Calculated properties

According to r2SCAN+rVV10, Hg2SiTe4 [I-42m] has an energy above hull of 18 meV/atom, a cohesive energy of 2.46 eV/atom, a density of 6.64 g/cm³ and a formation energy with spin-orbit coupling of -0.136 eV/atom.
According to r2SCAN with HSE06 band edges, a crystalline Ta$_3$Ir gate electrode on a-HfO$_2$, with 4.5 interfacial O atoms per nm² (remark: a learned potential made the glass; doubtful) has a hole barrier of 3.884 eV.
At the r2SCAN level, Ta5Pt [Cmmm] shows a formation energy of -0.25 eV per atom.
According to HSE06, the Mg vacancy next to the Mg vacancy ($\mathrm{V_{Mg}}$–$\mathrm{V_{Mg}}$) in B1 MgO (remark: the host may rearrange around v_Mg–v_Mg(+1); a lower state of v_Mg–v_Mg(+1) may be missing) has a binding energy (positive if they attract) (Fermi level at the valence band's top) of 0.86 eV.
According to r2SCAN, monoclinic CS$_2$Sc$_6$ [P2$_1$/c, No. 14] has a resistivity times mean free path along worst axis of 39.0 ×10⁻¹⁶ Ω m² and a spin polarisation of current of 13 %.
At the r2SCAN+rVV10 level, monoclinic HfS$_3$Se$_3$Zr$_2$ [Cm, No. 8] (biaxially strained by +1.6% in the (001) plane) shows a calculated smallest direct gap of 1.188 eV.
At the HSE06 level, rhombohedral AgInO$_8$Se$_2$ [R-3, No. 148] shows a calculated band gap of 3.72 eV.
According to r2SCAN, UNiSb [P63/mmc] (remark: doubtful: this method may have relaxed the cell to another structure than the given one) has a density of states within about 0.2 eV of the Fermi level of 1.048 states/eV per atom.
At the r2SCAN+rVV10 level, Si$_{0.5}$Ti$_{0.25}$Zr$_{0.25}$O$_2$ glass (remark: a learned potential made the glass) shows a harmonic heat capacity (500 K) of 0.770 J/(g K) and a harmonic heat capacity (600 K) of 0.810 J/(g K).
At the G0W0 with spin-orbit coupling level, orthorhombic Al$_2$GaN$_3$ [Cmc2$_1$, No. 36] shows a calculated band gap of 5.36 eV. Experiment gives Al2GaN3 (alloy, P63mc) a band gap of 4.87 eV (film, optical transmittance and reflectance).
According to r2SCAN, cubic AgPt$_4$Pu [F-43m, No. 216] has an energy above hull of 0.0 meV/atom, a cohesive energy of 5.48 eV/atom, a density of 17.39 g/cm³ and a formation energy with spin-orbit coupling of -0.674 eV/atom.
According to r2SCAN, monoclinic BiMgPd$_4$ [C2/m, No. 12] has an absorption of a small sphere in water (400 to 700 nm) of 21 μm²/μm³ and an absorption of a small sphere in water (700 to 1350 nm) of 4.9 μm²/μm³.
According to r2SCAN, ScHfS3 [P21/m] has an elastic constant (C11) of 87.9 GPa, an elastic constant (C12) of 31.4 GPa, an elastic constant (C13) of 47.6 GPa, an elastic constant (C22) of 144 GPa, an elastic constant (C23) of 44.4 GPa and an elastic constant (C33) of 132 GPa.
At the r2SCAN level, monoclinic Hf$_2$Lu$_2$O$_7$ [C2/m, No. 12] shows an electron effective mass of 0.47 electron masses.
At the HSE06 level, tetragonal Au$_4$Cu$_4$Ge (001) [I4/mmm, No. 139] (3.8 Å thick layer) shows a work function of 4.65 eV.
According to r2SCAN, tetragonal Ag$_2$AlS$_4$Tl [I-4, No. 82] has a lattice constant a of 5.830 Å and a lattice constant c of 10.98 Å.
According to SevenNet-l3i5 (machine-learned potential), ZrV2C2 [Immm] has a lowest optical phonon at the zone centre (negative if imaginary) of 132.8 cm⁻¹.
According to r2SCAN, trigonal Al$_2$C$_3$N$_3$Ti$_8$ [P-3m1, No. 164] has a volume of 11.7 Å³ per atom.
At the PBEsol level, orthorhombic FeNbTi [Imma, No. 74] shows a density of states within about 0.2 eV of the Fermi level of 0.946 states/eV per atom, a shear modulus (Hill average) of 64.26 GPa, a Young's modulus (Hill average) of 172.7 GPa, a Poisson's ratio (Hill average) of 0.344, a longitudinal speed of sound in a polycrystal of 6.087 km/s and a transverse speed of sound in a polycrystal of 2.971 km/s.
According to r2SCAN, trigonal Cd$_2$F$_9$PbTl$_3$ [P-3m1, No. 164] has a hole mass (in the ab plane) of 1.6 m_e and a hole mass (along c) of 1.6 m_e.
According to r2SCAN, orthorhombic Al$_5$La$_2$Pd$_3$ (110) [Ibam, No. 72] (PdAl-terminated, with 2 Al beneath) has a work function of 4.07 eV.
At the r2SCAN with HSE06 band edges level, F on Se's site in RuAsSe [P21] (site 2a at 0.35 0.88 0.88, in the growth that favours it most) shows a formation energy with Fermi level at valence band top (charge +1) of 0.80 eV, a formation energy with Fermi level at valence band top (charge 0) of 1.68 eV, a formation energy with Fermi level at valence band top (charge -1) of 2.63 eV, a formation energy with Fermi level at valence band top (charge -2) of 4.52 eV and a formation energy with Fermi level at valence band top (charge -3) of 6.44 eV.
According to r2SCAN+rVV10, orthorhombic Cl$_2$I$_2$Ru [Cmmm, No. 65] has a states at Fermi level with spin-orbit coupling of 0.43 per eV per atom.
According to r2SCAN, tetragonal O$_2$Sc$_4$Si$_3$Y$_2$ [I4/mmm, No. 139] has a bulk modulus of 104 GPa.
According to r2SCAN, trigonal CdO$_8$S$_2$Sr [P-3, No. 147] has an electron effective mass of 0.63 electron masses.
At the r2SCAN level, monoclinic CoCrSe$_3$Tl [P2$_1$/m, No. 11] shows a Curie Weiss temperature of -282 K.
According to r2SCAN + spin-orbit coupling, holes in delafossite LuAgO2 [R-3m] has a Seebeck coefficient at 300 K (doping 1e+18 per cm³) of 669 μV/K, a Seebeck coefficient at 300 K (doping 1e+19 per cm³) of 471 μV/K, a Seebeck coefficient at 300 K (doping 1e+20 per cm³) of 276 μV/K and a Seebeck coefficient at 300 K (doping 1e+21 per cm³) of 112 μV/K.
At the r2SCAN level, orthorhombic B$_4$NbNi$_2$ [Immm, No. 71] shows a formation energy of -0.46 eV per atom.
According to r2SCAN+rVV10, CdI2 [R-3m] has an exfoliation energy of 12.6 meV/Å², an exfoliation energy of 66 meV/atom and a layer ionisation energy of 6.64 eV.
According to r2SCAN+rVV10, triclinic C$_2$H$_7$CmO$_8$S [P-1, No. 2] has a field gradient Vzz (S) of -0.99 ×10²¹ V/m², a field gradient's asymmetry (S) of 0.93, a quadrupole coupling size (S) of 1.67 MHz and a highest NQR line (S) of 0.945 MHz.
At the r2SCAN level, tetragonal Hf$_2$MgSc$_3$ [P4/mmm, No. 123] shows a calculated band gap with spin-orbit coupling of 0.00 eV.
At the r2SCAN with HSE06 band edges level, F on O's site in CaAl4O7 [C2/c] (site 8f at 0.12 0.25 0.65, in the growth that favours it most) shows a formation energy with Fermi level at valence band top (charge +1) of -2.78 eV and a formation energy with Fermi level at valence band top (charge -1) of 7.15 eV.